compound, symmetry, system, observed, method, remark, result
GaBP2, P3m1, "+3.6% biaxial strain in the (0001) plane, other dimensions held", -, DFT-LDA, doubtful, CBM effective mass 0.34 mₑ
AgNaI2, P3m1, -, -, HSE06 hybrid DFT, -, calculated direct band gap 3.16 eV
cesium hexafluorotantalate, P42/mcm, -, -, HSE06 hybrid DFT, -, calculated direct band gap 8.70 eV
CrNa3O4, I-42m, -, -, r2SCAN meta-GGA, -, magnetic moment 0.12 μ_B/atom
Ca3Co2O6, Fdd2, no spin, -, r2SCAN+U, -, E_f -2.21 eV per atom
RhAl3, Pm-3m, -, -, PW91, -, bulk modulus 134 GPa
C54 TiSi2, Fddd, +0.75% uniaxial strain along [010], unstrained TiSi2 (Fddd): volume = 14.14 Å³/atom (diffraction), DFT (PBEsol), -, volume 13.9 Å^3/atom
CrVF4, C2/m, -, -, r2SCAN+rVV10, -, highest magnetic moment on any atom 3.09 μ_B; μ_0M_s 0.00 T; E(lowest non-FM order) − E(FM) -4 meV per magnetic atom